{"formula": "ScP2S6", "sg": "No. 146", "case": "evaluated at temperature T = 300 K", "xc": "r2SCAN+rVV10", "remark": "metallic, and in good metals electrons carry most of the heat; the lattice part leaves out scattering by electrons, so may be too high", "lattice thermal conductivity κL [W m⁻¹ K⁻¹]": 3.0, "isotopically pure κph [W m⁻¹ K⁻¹]": 3.0, "κph with boundary scattering for 100 nm grains [W m⁻¹ K⁻¹]": 2.1, "lattice component of thermal diffusivity [mm²/s]": 1.9, "CV/V [MJ/(m³ K)]": 1.57, "specific-heat-weighted anharmonic phonon linewidth in percent of frequency": 1.8}
{"formula": "SrZn(SeO4)2", "sg": "No. 148", "xc": "r2SCAN", "energy above the convex hull [meV/atom]": 51, "cohesive energy [eV/atom]": 3.98, "mass per unit volume [g/cm3]": 4.74}
{"formula": "(010)-oriented zinc diselenite surface", "sg": "No. 60", "case": "ZnO3 termination above 2 Se, from the bulk band edges", "xc": "r2SCAN", "surface electron affinity (EA) [eV]": 3.78}
{"formula": "Fe3Ge", "sg": "Fm-3m", "case": "+3% biaxial strain in the (110) plane", "measured": "unstrained Fe3Ge (P63/mmc): volume 12.21 Å³/atom (diffraction)", "xc": "HISS", "remark": "doubtful: the cells may be in different spin or electronic states, so their differences needn't come from the stated change", "mean atomic volume [Å3/atom]": 12.9}
{"formula": "RbPdRhF6", "sg": "No. 74", "xc": "r2SCAN", "maximum spin moment within an atomic sphere [Bohr magnetons]": 1.36, "mean spin-splitting energy over the uppermost 1 eV of the occupied bands [eV]": 0.029, "average spin splitting in the lowest 1 eV of unoccupied states [eV]": 0.043, "ΔE (lowest non-altermagnetic order minus lowest altermagnetic order) [meV per magnetic atom]": 3.1}
{"formula": "NaAg2AlCl6", "sg": "No. 146", "xc": "ωB97X", "theoretical smallest direct gap [eV]": 9.360}
{"formula": "PbV2Cl6", "sg": "P-31m", "xc": "r2SCAN+U+rVV10", "number of electrons in occupied 6s states per Pb atom": 2.0, "centre of gravity of the occupied Pb 6s states with respect to the top of the valence band [eV]": -7.52, "number of electrons in occupied 6p states per Pb atom": 1.2, "number of electrons in occupied 3d states per V atom": 3.6, "centre of gravity of the occupied V 3d states with respect to the top of the valence band [eV]": -0.97, "number of electrons in occupied 3p states per Cl atom": 5.5}
{"formula": "YAu2Al3", "sg": "No. 191", "xc": "r2SCAN", "heat of formation [eV/atom]": -0.65}